VHf2Ba3O9 (C2/m, no. 12) by r2SCAN+U -> magnitude of the spin contribution to the vanadium magnetic moment in the presence of SOC 0.79 Bohr magnetons
MnTl2K2Cl6 (C2/m, no. 12) by r2SCAN+U+rVV10 -> largest magnetic moment from the spin density integrated over an atomic sphere 4.52 Bohr magnetons
alpha-tin(II) diphosphate (P2_1/c, no. 14), n-type conduction by HSE06+SOC -> peak τ-scaled power factor σS²/τ at room temperature under the constraint abs(S) ≥ 100 μV K⁻¹ 8.4 ×10¹⁰ W/(m K² s)
indium orthotantalate (InTaO4) (I4_1/a, no. 88), on the lattice of BiTaO4 by r²SCAN -> theoretical band gap 2.80 eV
NiDy2As2 (P6_3/mmc, no. 194) by r²SCAN -> product of resistivity and electron mean free path along the least favourable axis 69.7 ×10⁻¹⁶ Ω m²
ordered GaSiAsTe0.5Se0.5 (P3m1, no. 156) by vdW-DF3-opt2 -> formation energy from the elements -0.21 eV per atom
Y2Si3 (Imm2, no. 44) by r²SCAN -> CIELAB lightness L* 75, CIELAB a* (+ red, − green) 1, b* value 1, C*ab 2
InNb4GeC2 (P-6m2, no. 187) by r²SCAN -> mean imaginary part of the interband dielectric function from 800 to 2500 nm 37
V10Si6C (P-31m, no. 162) by r²SCAN -> incompressibility 214 GPa
IrAl35N36 (P3m1, no. 156) by r²SCAN -> formation energy from the elements -1.52 eV per atom
Sc3O2N (Immm) by r²SCAN -> mean Bader atomic volume of scandium 9.3 Å^3, mean Bader atomic volume of oxygen 12.5 Å^3, mean Bader atomic volume of nitrogen 13.9 Å^3
AgPt2Y (P4/mmm, no. 123) by r²SCAN -> 4d-projected electron count per Y site in the occupied bands 2.1, DOS-weighted average of E − EF over occupied Y 4d states -3.87 eV, 5d-projected electron count per Pt site in the occupied bands 9.1, DOS-weighted average of E − EF over occupied Pt 5d states -3.48 eV, 4d-projected electron count per Ag site in the occupied bands 9.7, DOS-weighted average of E − EF over occupied Ag 4d states -5.51 eV
Sr3Sb2O (Cmcm, no. 63) by HSE06 -> theoretical band gap in the presence of spin-orbit coupling 0.00 eV
zircon lutetium vanadate, +2.4% uniaxial strain along [001] by PET-MAD-S 1.6 (machine-learned potential) -> average volume per atom 12.9 A^3/atom [measured: unstrained LuVO4 (I41/amd): volume = 12.80 Å³/atom (298 K, diffraction)]
SnEu2LaN (P4/mmm, no. 123) by r2SCAN+rVV10 -> Eu quadrupolar coupling constant CQ (absolute value) 743 MHz, Eu NQR frequency ν_NQR (highest line) 223 MHz, Sn-site Vzz -0.72 ×10²¹ V/m², ηQ(Sn) 0.00, N-site Vzz -1.24 ×10²¹ V/m², ηQ(N) 0.00
CuTiTe2 (P21/m) by r²SCAN -> product of resistivity and electron mean free path along the least favourable axis 192 ×10⁻¹⁶ Ω m², current spin polarisation P 49 %